[GGA-PBEsol] Co2Si (space group P-62m): V/N = 10 A^3/atom; vs measured: Co2Si (Pnma): volume = 10.89 Å³/atom (diffraction)
[GGA-PBEsol] In₇P₂As₃Sb₂ (space group R3m, rhombohedral): V/N = 29 A^3/atom
[PET-OMat-S (machine-learned potential)] Mo3Mn (space group Cmmm): V/N = 15 A^3/atom
[r2SCAN+rVV10] ZnHg₃S₃Te (space group R3m, rhombohedral): V/N = 26 A^3/atom
[r2SCAN+rVV10] GeAs₂ (germanium diarsenide) (space group Pbam, orthorhombic): V/N = 24 A^3/atom
[r2SCAN+D3(BJ)-ATM] Ga₂In₂As₃Sb (space group P3m1, trigonal), at 1 GPa: V/N = 26 A^3/atom
[r2SCAN+rVV10] Hg₂As₃Cl (space group C2/c, monoclinic): V/N = 25 A^3/atom
[r2SCAN+U] InMnF₃ (space group P2₁3, cubic): V/N = 16 A^3/atom
[DFT-LDA] PuNTe (space group P4/nmm, tetragonal): V/N = 18 A^3/atom
[r²SCAN] LaBa₂N₂ (space group R3̄m, rhombohedral): V/N = 28 A^3/atom
[r²SCAN] MgPd14Zn (space group P4/mmm): V/N = 15 A^3/atom
[r²SCAN] RuMo₂Nb₃ (space group Cmmm, orthorhombic): V/N = 16 A^3/atom